Computed values

r²SCAN predicts that trigonal YMg2S3 (P-3m1) has an energy above hull (E_hull) of 74 meV/atom, a cohesive energy per atom of 4.54 eV atom⁻¹, a Fermi-level density of states of 0.21 per eV per atom, a γ_band of 2.94 mJ/(mol K²) and a D_calc of 3.43 g cm⁻³.
PBEsol+DMFT predicts that ThCr2Si2-type SrCo2Si2 has a Sommerfeld constant of 5.505 mJ/(mol K²).
r2SCAN+U+rVV10, harmonic gives orthorhombic WO3 (Pnma) a r2SCAN+U top-to-bottom frequency ratio of the first phonon gap (1 if gapless) of 1.16, an E_ZPE (r²SCAN+U) of 75.3 meV/atom and a r2SCAN+U vibrational entropy S_vib at 298 K of 78.0 J/(mol K). Experiment gives WO3 (P21/c) a standard entropy of 75.92 J/(mol K) (298.15 K, evaluated compilation).
a learned potential, harmonic, at constant volume, without any electrons' part, on a structure that the potential relaxed and DFT didn't predicts that cubic CsPF6 (F-43m) has a MLIP harmonic CV(298 K) of 144.0 J/(mol K).
r²SCAN gives rhombohedral AgMnIn4S8 (R3m) a vibrational entropy at 50 K of 59 J/(mol K), a vibrational entropy at 100 K of 162 J/(mol K), a vibrational entropy at 200 K of 337 J/(mol K), a vibrational entropy at 298 K of 462 J/(mol K), a vibrational entropy at 600 K of 696 J/(mol K) and a vibrational entropy at 1000 K of 872 J/(mol K).
r²SCAN predicts that orthorhombic Nb3V (Cmcm) has an energy above hull (E_hull) of 58 meV/atom, a cohesive energy per atom of 5.96 eV atom⁻¹, a Fermi-level density of states of 1.09 per eV per atom, a γ_band of 10.28 mJ/(mol K²) and a D_calc of 7.98 g cm⁻³. As measured, Nb0.75V0.25 (alloy, Im-3m) has a Sommerfeld coefficient of 7.65 mJ/(mol K²).
r²SCAN gives rhombohedral Ba7Rh(BO3)6 (R-3) a vibrational entropy at 50 K of 77 J/(mol K), a vibrational entropy at 100 K of 224 J/(mol K), a vibrational entropy at 200 K of 486 J/(mol K), a vibrational entropy at 298 K of 691 J/(mol K), a vibrational entropy at 600 K of 1130 J/(mol K) and a vibrational entropy at 1000 K of 1504 J/(mol K).
r²SCAN gives hexagonal BaNi3Cu2 (P6/mmm) an energy above hull (E_hull) of 93 meV/atom, a cohesive energy per atom of 3.89 eV atom⁻¹, a Fermi-level density of states of 0.74 per eV per atom, a γ_band of 10.50 mJ/(mol K²) and a D_calc of 7.96 g cm⁻³.
r2SCAN+rVV10 predicts that Se58As42 glass (remark: a learned potential made the glass) has a lattice vibrational entropy at room temperature of 5.03 k_B per atom and a zero point energy EZP of 26.2 meV/atom.
r²SCAN gives Ba2Fe2OS2F2 (I4/mmm) a vibrational entropy at 50 K of 26.1 J/(mol K), a vibrational entropy at 100 K of 88.2 J/(mol K), a vibrational entropy at 200 K of 198.9 J/(mol K), a vibrational entropy at 298 K of 278.1 J/(mol K), a vibrational entropy at 600 K of 428.4 J/(mol K) and a vibrational entropy at 1000 K of 540.9 J/(mol K).
r²SCAN predicts that SrPd5H8 (P1) has an energy above hull (E_hull) of 55 meV/atom, a cohesive energy per atom of 3.14 eV atom⁻¹, a Fermi-level density of states of 0.08 per eV per atom, a γ_band of 2.5 mJ/(mol K²) and a D_calc of 6.57 g cm⁻³.
r2SCAN, harmonic, at constant volume predicts that tetragonal Re4Al3 (I4/mmm) has a harmonic vibrational heat capacity at 298 K calculated with r2SCAN of 154.7 J/(mol K).